DFT (PBEsol) run on hcp cadmium (space group P6₃/mmc), +1.6% strain applied along the [0001] axis finished: calculated band gap = 0.00 eV; vs measured: unstrained Cd (P63/mmc): band gap = 0 eV (a metal, no gap)